DFT results

GaNiLa3 [C2/m, monoclinic]
functional: DFT (r2SCAN)
volumetric mass density: 6.90 g/cm^3
energy relative to the most stable decomposition products: 28 meV atom⁻¹
E_coh: 4.24 eV atom⁻¹
electronic density of states at the Fermi level N(E_F): 0.89 per eV per atom

PbPoS3 [R3c, rhombohedral]
functional: HSE06 with spin-orbit coupling
difference between the minimum direct gap and the fundamental gap (HSE06+SOC): 0.01 eV

Zn2BeTe3 [P3m1, trigonal]
functional: hybrid DFT (HSE06)
wavenumber of the lowest-lying optical phonon at the Brillouin zone centre (negative if imaginary): 41.79 cm-1

HfY2O5 [Cmcm, orthorhombic], electron carriers
functional: HSE06 with spin–orbit coupling
thermopower at room temperature for a doping level of 1e+18 cm⁻³: -407 uV/K
thermopower at room temperature for a doping level of 1e+19 cm⁻³: -216 uV/K
thermopower at room temperature for a doping level of 1e+20 cm⁻³: -70 uV/K

junction between β-Al0.25Ga1.75O3 and β-AlGaO3 grown on β-AlGaO3(010)
functional: a dielectric-dependent hybrid with spin–orbit coupling
ΔE_c (β-AlGaO3 relative to β-Al0.25Ga1.75O3): 0.890 eV
computed bandgap of β-Al0.25Ga1.75O3: 5.470 eV
computed bandgap of β-AlGaO3: 6.405 eV

BiPtBa [P-6m2, hexagonal]
functional: r2SCAN+rVV10
average Ba Bader charge: 1.33 e
average Pt Bader charge: -1.09 e
average Bi Bader charge: -0.25 e

RuGa2Sr6O12 [C2/m, monoclinic]
functional: DFT (r2SCAN)
average spin moment per Ru atom including induced moments: 2 μ_B

high-temperature monoclinic BiPO4
functional: DFT (r2SCAN)
shear modulus μ: 36.6 GPa
Young modulus: 91.6 GPa
lateral contraction ratio ν: 0.25
volumetric mass density: 6.20 g/cm^3
bulk modulus under hydrostatic loading: 54.9 GPa
universal elastic anisotropy index: 2.6
measured: density 6.323 g/cm³; BiPO4 (monazite-type monoclinic (phase II), P21/c): bulk modulus 101 GPa (300 K, high-pressure powder XRD)

Sn2AgRhLa [P4/nmm, tetragonal]
functional: DFT (r2SCAN)
hyperbolic spectral bandwidth Δ(ħω): 0.00 eV
⟨ε_2^inter⟩ (800–2500 nm): 27

orthorhombic CrVO4 [Cmcm]
functional: r2SCAN with spin–orbit coupling
Cr orbital magnetic moment (spin quantization axis along a): -0.028 μ_B
Cr orbital magnetic moment (spin quantization axis along b): -0.027 μ_B

KH2PO2 [C2/c]
functional: DFT (r2SCAN)
frequency of the strongest IR mode: 1185 cm-1
IR intensity of the most intense mode: 599 km/mol
total intensity of the IR-active modes: 1856 km/mol
max. polar LO freq.: 2376 cm-1

Ga3NiZr4 [Pmm2, orthorhombic]
functional: DFT (r2SCAN)
Zr 4d partial density of states at the Fermi level per eV per Zr atom: 1.07
Ni 3d partial density of states at the Fermi level per eV per Ni atom: 0.68
Ga 4s partial density of states at the Fermi level per eV per Ga atom: 0.011
Ga 4p partial density of states at the Fermi level per eV per Ga atom: 0.23

In3MgSc12 [P4/mmm, tetragonal]
functional: DFT (r2SCAN)
scandium 3d occupation number per atom: 1.9
mean energy of the filled scandium 3d states measured from the Fermi level: -0.96 eV
indium 5s occupation number per atom: 1.3
mean energy of the filled indium 5s states measured from the Fermi level: -5.85 eV
indium 5p occupation number per atom: 2.9
mean energy of the filled indium 5p states measured from the Fermi level: -1.89 eV

Mn2Rb3Cl7 [I4/mmm, tetragonal]
functional: r2SCAN+U+rVV10
average Rb vibrational frequency ω_av: 66 cm-1
average Mn vibrational frequency ω_av: 156 cm-1
average Cl vibrational frequency ω_av: 141 cm-1

C22H28N6O8Zn [P-1, triclinic]
functional: r2SCAN+rVV10
Pugh's ratio B/G: 2.86
longitudinal speed of sound: 4.48 km/s
speed of sound (transverse waves): 2.19 km/s
mean sound speed: 2.46 km/s
Debye temperature θ_D: 359 K
minimal lattice thermal conductivity (k_min): 1.2 W/(m K)

a-Ge22Te23Se55
functional: r2SCAN+rVV10
remark: a learned potential made the glass
harmonic phonon specific heat at 500 K: 0.276 J/g·K
harmonic phonon specific heat at 600 K: 0.277 J/g·K

α-quartz SiO2 [P3_221, trigonal], copper–aluminum defect pair (Cu_{i}–Al_{Si})
functional: PBE0
remark: the host may rearrange around Al_Si–Cu_i(-2); the host may rearrange around Cu_i(-1)
pair binding energy ((Al_{Si}–Cu_{i})^{-2} from Al_{Si}^{-1} + Cu_{i}^{-1}, > 0 is attractive): -0.41 eV

Mn3YSr2O8 [P4/mmm, tetragonal], evaluated at temperature T = 300 K
functional: r2SCAN+U
remark: metallic, and in good metals electrons carry most of the heat; the lattice part leaves out scattering by electrons, so may be too high
phononic part of the thermal conductivity for heat flow along the crystallographic a axis: 5.5 W/(m K)
b-direction phonon thermal conductivity k_ph: 5.5 W/(m K)
κ_ph ∥ c: 3.0 W/(m K)

PdAu3 [Pmmn]
functional: DFT (r2SCAN)
average Pd Bader charge: 0.10 e
average Au Bader charge: -0.03 e

M-GdNbO4(110) with a hexagonal GaN(10-10) overlayer
functional: r2SCAN+rVV10
ideal work of separation (W_sep): 1.53 J m⁻²
shortest interatomic distance across the interface: 1.88 Å
interface dipole potential step ΔV: 1.94 eV

Zr2HfC2 [C2/c, monoclinic]
functional: DFT (r2SCAN)
interband imaginary permittivity ε″ at 3 eV: 11
interband imaginary permittivity ε″ at 5 eV: 9.0

rosiaite-type PbSb2O6
functional: DFT (r2SCAN)
root-mean-square displacement of Pb along one axis at 0 K: 0.037 Å
root-mean-square displacement of Sb along one axis at 0 K: 0.031 Å
root-mean-square displacement of O along one axis at 0 K: 0.056 Å

tetragonal SrHCl(001) with a cubic PbS(100) overlayer
functional: r2SCAN+rVV10
ideal work of separation (W_sep): 0.428 J m⁻²
shortest interatomic distance across the interface: 2.94 Å
interface dipole potential step ΔV: -0.448 eV

AlRh4 [I4/m, tetragonal]
functional: DFT (r2SCAN)
Drude plasma frequency: 3.78 eV
v_F,rms: 2.59 ×10⁵ m/s
electrical resistivity times electron MFP: 9.72 ×10⁻¹⁶ Ω m²
lowest plasma frequency ω_p: 3.56 eV
plasma frequency along the direction where it is highest: 4.20 eV
ρλ along the most favorable axis: 8.35 ×10⁻¹⁶ Ω m²

(11-3)-oriented V4Sr4O11 surface [C2/m, monoclinic]
functional: DFT (r2SCAN)
surface formation energy: 1.1 J m⁻²

InMnLa3S7 [P6_3, hexagonal]
functional: r2SCAN and HSE06
elastic stiffness C11: 99.9 GPa
elastic stiffness C12: 32.7 GPa
elastic stiffness C13: 40.9 GPa
elastic stiffness C33: 64.3 GPa
elastic stiffness C44: 31.3 GPa

C14H13NO4 [Pc, monoclinic]
functional: r2SCAN+rVV10
electron density-of-states effective mass: 12 mₑ
N_C (300 K): 9.9e+20 cm⁻³
energy difference between the first and second conduction bands: 0.00 eV
hole effective mass: 4.9 mₑ
DOS effective mass m*_DOS (holes): 4.5 mₑ
effective density of states at the valence band edge at room temperature: 2.4e+20 cm⁻³

tetragonal Cu2WS4(001) with an α-Tl(10-10) overlayer
functional: r2SCAN+rVV10
remark: this method failed a lab check: work of separation
ideal work of separation (W_sep): 0.39 J m⁻²

AlCuBr4 [P-42c, tetragonal], aluminum-site silicon (Si_{Al})
functional: r2SCAN+rVV10 with HSE06 band edges
no. of unpaired e⁻ (charge +1): 0.00
no. of unpaired e⁻ (charge 0): 1
no. of unpaired e⁻ (charge -1): 0.00

Na3GdC3O9 [Ama2, orthorhombic]
functional: r2SCAN and HSE06
remark: signs depend on the cell's orientation
piezoelectric strain coefficient d15: -3.2 pC/N
piezoelectric strain coefficient d24: -6.2 pC/N
piezoelectric strain coefficient d31: -1.6 pC/N
piezoelectric strain coefficient d32: -2.4 pC/N
piezoelectric strain coefficient d33: 3.5 pC/N

SnSi7C8 [P-4m2, tetragonal]
functional: DFT-PBEsol
wavenumber of the lowest-lying optical phonon at the Brillouin zone centre (negative if imaginary): 108.3 cm-1

Ti2Eu2O7 pyrochlore
functional: DFT (r2SCAN)
saturation magnetisation μ_0M_s: 1.05 T